Simulation summary

orthorhombic Sr2CaAs2 (Cmc21)
functional: r2SCAN
formation energy: -1.35 eV per atom

hexagonal LiAuGe (P63/mmc)
functional: PBEsol
phonon-limited resistivity at 300 K: 20.1 μΩ cm

tetragonal TlSr2FeO5 (P4/mmm)
functional: r2SCAN
volume: 13.8 Å³ per atom

L12 Cu3Pd
functional: PET-OMAD-S (machine-learned potential)
formation energy: -0.10 eV per atom

Cs2Pd3Hg4Bi (R-3m), no spin
functional: r2SCAN
volume: 29.6 Å³ per atom

rutile-type SiO2
functional: PET-OMAD-S (machine-learned potential)
elastic constant C44: 236.2 GPa
highest zone-centre vibration of the computed cell: 910.7 cm⁻¹
Poisson's ratio (Hill average): 0.208
longitudinal speed of sound in a polycrystal: 11.43 km/s
transverse speed of sound in a polycrystal: 6.942 km/s
elastic Debye temperature: 1148 K
measured: C44 258 GPa (stishovite, Brillouin scattering), Poisson's ratio 0.217 (single crystal, Hill average of measured single-crystal constants), longitudinal speed of sound 11.771 km/s (stishovite, single crystal, 298 K, Hill average from single-crystal constants, Brillouin scattering), transverse speed of sound 7.36 km/s (stishovite, 298 K, isotropic average from elastic moduli), Debye temperature 1217 K (stishovite, 298 K, from elastic constants, from room-temperature elastic moduli)

δ-TiH2
functional: r2SCAN
lattice constant a: 4.405 Å
density: 3.877 g/cm³
mean distance to the nearest neighbour: 1.907 Å
shortest distance from H to its first shell of neighbours: 1.907 Å
longest distance from H to its first shell of neighbours: 1.907 Å
measured: a = 4.454 Å (CaF2 type), density 3.738 g/cm³ (fcc, X-ray density)

rhombohedral KLaS2 (R-3m)
functional: G0W0 from r²SCAN
least direct gap by G0W0 from r2SCAN: 4.43 eV
excess of the least direct gap over the band gap by G0W0 from r2SCAN: 0.33 eV

orthorhombic NaLi4LuSi2O8 (Pbcm)
functional: r²SCAN, Reuss's bound at 300 K
Reuss bulk modulus at 300 K by r2SCAN: 96.7 GPa

rhombohedral KEuCl3 (R-3)
functional: r²SCAN+rVV10
remark: the magnetic order is undecided
largest atomic moment: 6.86 μB
magnetisation: 0.50 T
lead of parallel spins over the best other order: 0.0 meV per magnetic atom

hexagonal TiGeO4 (P63mc)
functional: PBEsol
density: 2.256 g/cm³
lattice constant a: 5.771 Å
mean distance from Ti to its 4 nearest neighbours: 1.795 Å

hexagonal SrCuAs (P63/mmc)
functional: r²SCAN+rVV10
magnetic moment: 0.00 μB per atom

cubic Ac3In (Pm-3m), wavelength: 532, thickness: 10
functional: PBEsol
least plasma energy over polarisations: 4.26 eV
ratio of the second-greatest to the greatest of the three principal plasma energies: 1
reflectance at 532 nm: 63 %
plasmonic quality −ε1/ε2 at 532 nm: 0.48
lightness L*: 86
redness a*: 5

orthorhombic MoI2F6 (Fmmm)
functional: r²SCAN, from the optical spectrum
plasma energy of the free electrons: 2.85 eV

rhombohedral LiIn2SbO6 (R3)
functional: r2SCAN
formation energy: -1.81 eV per atom

hexagonal LiH (P63/mmc)
functional: r2SCAN
bulk modulus: 30 GPa
measured: LiH (Fm-3m): bulk modulus 32.35 GPa (from measured elastic constants)

trigonal LiLuTe2 (P-3m1), temperature: 600, bands: hse06, doping: 20
functional: Boltzmann transport at a constant relaxation time (r²SCAN's bands fitted to HSE06's, with spin-orbit coupling)
Seebeck coefficient with 10²⁰ electrons per cm³ at 600 K from the bands alone: -266 μV/K
conductivity mass with 10²⁰ electrons per cm³ at 600 K: 0.52 mₑ
complexity factor with 10²⁰ electrons per cm³ at 600 K: 6.4
peak power factor with electrons at 600 K for 10 fs: 59.0 μW/(cm K²)
peak power factor with electrons at 600 K for 10 fs along the best axis: 87.7 μW/(cm K²)
ratio of the best axis's peak power factor with electrons at 600 K to the worst axis's at that doping: 27.0

Ru(0001) with a top layer of Rh3Pd (temp. 160 °C, pressure 2000 Pa)
functional: RPBE
lowest exchange energy with the second layer: 0.57 eV
barrier of O + H: 1.21 eV
barrier of OH + H: 0.90 eV

monoclinic Rb2AgRuCl6 (C2/m)
functional: r²SCAN+rVV10
largest atomic moment: 0.72 μB
magnetisation: 0.00 T
lead of parallel spins over the best other order: -2 meV per magnetic atom

tetragonal LaNi2Si2 (I4/mmm)
functional: PET-OMAD-S (machine-learned potential)
bulk modulus: 118 GPa

hexagonal Hg3W7P2S12 (P-6)
functional: HSE06
magnetic moment: 0.00 μB per atom

hexagonal UIr3Si2 (P6/mmm)
functional: PBE
density: 14.67 g/cm³
energy above competing phases: 77 meV/atom
cohesive energy: 6.89 eV/atom
states at Fermi level: 0.96 per eV per atom

orthorhombic BrF3 (Cmc21), under biaxial strain of -0.5% in the (001) plane
functional: PBE+D3(BJ)
electron effective mass: 1.48 electron masses

L12 HfIr3
functional: optB88-vdW
density of states within about 0.2 eV of the Fermi level: 0.742 states/eV per atom
mean Fermi velocity: 4.869 10⁵ m/s

löllingite-type RuAs2, (001) biaxial strain, ε_∥ = +2%, ε_⊥ = 0
functional: vdW-DF-cx
computed band gap: 0.48 eV
measured: unstrained RuAs2 (Pnnm): band gap 0.8 eV

orthorhombic B3PAsSb (Imm2)
functional: PBEsol
hole mass (harmonic mean over directions): 0.238 m_e
shear modulus (Hill average): 116.0 GPa
Young's modulus (Hill average): 270.5 GPa
Poisson's ratio (Hill average): 0.166
Vickers hardness (empirical estimate): 17.52 GPa

orthorhombic Sb2S3 (Pnma), two-dimensional structure, 1L
functional: SevenNet-l3i5+D3(BJ) (machine-learned potential)
cleavage energy: 0.56 J/m²

tetragonal TiTa2Nb2N5 (I4/mmm), V_Ta[0] center, periodic cell with 50 atoms
functional: r2SCAN
density of states within about 0.4 eV of the Fermi level: 0.370 states/eV per atom

rock-salt LaTe (Fm-3m), under biaxial strain of -1.5% in the (111) plane
functional: MACE-MPA-0 (machine-learned potential)
remark: without LO-TO splitting
highest zone-center phonon: 137 cm⁻¹

tetragonal Na5Li2Hg (P4/mmm), element: O
functional: r2SCAN
mean binding energy of O in the voids: 3.72 eV per atom
swelling on filling with O: -13.4 %

GaBAs2 (P-4m2), -3.6% uniaxial strain along [110]
functional: PBE
volume: 18.3 Å³ per atom

orthorhombic Na2CuP (Cmcm)
functional: r²SCAN, of the electrons alone, at long wavelengths
birefringence: 1.159
refractive index: 2.990